{"formula": "Cd2B2O5 (P-1, Z = 2, 293 K, diffraction)", "source": "lab-measured", "cell volume V [Å³]": 210.2}
{"formula": "K2Pb(SO4)2 (R-3m, hexagonal axes, 39 atoms per cell, powder X-ray diffraction)", "source": "lab-measured", "cell volume V [Å³]": 545.2}
{"formula": "Li2MnZrF8 (Li2CaUF8 type, tetragonal, I-4, 24 atoms per cell)", "source": "lab-measured", "cell volume V [Å³]": 263.6}
{"formula": "Gd2GeBr2 (P-3m1, 5 atoms per cell)", "source": "lab-measured", "cell volume V [Å³]": 147.6}